Calculated properties

1. C6H10Cl6N4Sn (space group P2_1/c): HSE06 calculated band gap 3.9 eV
2. SbP2O7 (space group P21/c): r²SCAN volume 14 Å³/atom
3. SrBa2Cl6 (space group P-62m): r2SCAN+D3(BJ)-ATM (remark: without LO-TO splitting) top optical phonon 233 cm-1
4. Dy2TiO5 (space group Pnma), at 300 K: r²SCAN lattice thermal conductivity (a) 5.8 W/(m K), lattice thermal conductivity (b) 10 W/(m K), lattice thermal conductivity (c) 6.3 W/(m K)
5. CuP2S6 (space group C2/c): r²SCAN elastic constant (C44) 22.1 GPa, elastic constant (C55) 20.0 GPa, elastic constant (C66) 21.9 GPa, elastic constant (C25) 5.7 GPa, elastic constant (C35) -4.5 GPa
6. Ba3YIrO6 (space group R-3c), at 600 K: r²SCAN median free path (heat carriers) 13 nm, median speed (heat carriers) 2.5 km/s, median lifetime (heat carriers) 5.3 ps
7. BeZn2O3 (space group Imm2), holes: r2SCAN + spin-orbit coupling Seebeck coefficient at 300 K (doping 1e+18 per cm³) 598 μV/K, Seebeck coefficient at 300 K (doping 1e+19 per cm³) 400 μV/K, Seebeck coefficient at 300 K (doping 1e+20 per cm³) 213 μV/K, Seebeck coefficient at 300 K (doping 1e+21 per cm³) 72 μV/K
8. CuMgNaF6 (space group P312), (11-20) facet, 10.3 Å film: SevenNet-l3i5 (machine-learned potential) surface energy 0.5 J/m2
9. Tl2O2ClI (space group Pmm2), +3.6% biaxial strain in the (001) plane: rVV10 lowest optical phonon at the zone centre (negative if imaginary) 27.11 cm⁻¹
10. Li2Cd2O3 (space group C2/m): HSE06 calculated band gap 1.6 eV
11. alpha-cadmium chromate, at 600 K: r²SCAN lattice thermal conductivity within one 100 nm grain (a) 2.1 W/(m K), lattice thermal conductivity within one 100 nm grain (b) 1.1 W/(m K), lattice thermal conductivity within one 100 nm grain (c) 1.4 W/(m K)
12. Sn2CoCa (space group Cmcm): r²SCAN net moment 0.0 μB/atom
13. SiS2(010) (Ibam)/SrHBr(001) (P4/nmm): r2SCAN+rVV10 work of separation 0.148 J/m², shortest distance across 3.46 Å, interface dipole -0.102 eV
14. Cd3TeSe2 (space group Fdd2): r2SCAN+rVV10 mean on site force constant (Cd) 84 N/m, mean on site force constant (Te) 112 N/m, mean on site force constant (Se) 114 N/m
15. Pd2Te3 (space group Cmcm): r2SCAN+rVV10 shifted to the HSE06 gap refractive index at 589 nm (along a) 5.00, refractive index at 589 nm (along b) 3.37, refractive index at 589 nm (along c) 4.42
16. calcium chromate (space group I4_1/amd): r²SCAN volume 14 Å³/atom; vs expt.: volume = 13.89 Å³/atom (diffraction)
17. In7Ba6O16 (space group I-43d): r²SCAN net moment 0.0 μB/atom
18. CdVCe2As2O2 (space group P-4m2): r²SCAN nearest neighbours (Ce–O) 2.36 Å, nearest neighbours (Cd–As) 2.66 Å, nearest neighbours (V–As) 2.66 Å
19. BeRaSiS4 (space group I-4): time-dependent r2SCAN main peak of electron energy loss by TDDFT 22.0 eV
20. Ba2MgCd3Ge4 (space group C222): PBEsol mean distance from Cd to its 4 nearest neighbours 2.792 Å
21. MgPbS2 (space group R-3m): HSE06 calculated least direct gap 2.04 eV, calculated band gap with spin-orbit coupling 1.15 eV, calculated least direct gap with spin-orbit coupling 1.70 eV
22. ZnAg2Ca (space group Cmcm): r²SCAN volume 21 Å³/atom
23. Pb2Mn (space group I4/mcm): PBEsol (remark: not the ground state) elastic constant C11 77.26 GPa, elastic constant C12 25.77 GPa, elastic constant C13 29.16 GPa, elastic constant C33 86.54 GPa, elastic constant C44 22.90 GPa, highest zone-centre vibration of the computed cell 164.2 cm⁻¹
24. CdZnRu4Y6 (space group P4/mmm), -2.25% uniaxial strain along [001]: PET-MAD-S 1.6 (machine-learned potential) energy relative to the unstrained cell 2.916 meV/atom, uniaxial stress, positive in tension -2.042 GPa
25. Ni2Mn (space group Cmmm): r²SCAN self-consistent anisotropy field in r2SCAN 0.4 T, self-consistent magnetic hardness κ in r2SCAN 0.33, self-consistent bound on the energy product in r2SCAN 366 kJ/m³, magnetisation μ0M in r2SCAN 1.65 T
26. TaC(100)/ML PbI2 contact: r2SCAN+rVV10 unrelaxed work of separation 0.360 J/m², spacing 3.36 Å, work function of the contact 3.62 eV, change of vacuum level on adding the sheet 0.0183 eV
27. SnHfO4 (space group Pmn2_1): LDA volume 12 Å³/atom
28. AuRbF6 (space group R-3), +0.5% biaxial strain in the (0001) plane: HSE06 calculated band gap 4.6 eV
29. Cu2Ni5V (space group I4/mmm), +2.4% biaxial strain in the (001) plane: OFR2 density of states within about 0.2 eV of the Fermi level 0.657 states/eV per atom
30. AgPd14Te (space group Amm2): r²SCAN net spin moment (with spin-orbit coupling) 1.92 μB per formula unit
31. Al5V2Zr (space group I4/mmm): r²SCAN plasma frequency 3.00 eV, rms Fermi velocity 2.96 ×10⁵ m/s, resistivity times mean free path 18.6 ×10⁻¹⁶ Ω m², lowest plasma frequency 2.19 eV, highest plasma frequency 3.33 eV, resistivity times mean free path along best axis 15.4 ×10⁻¹⁶ Ω m²
32. BeZnSe2 (space group R3m): r²SCAN bulk modulus 71 GPa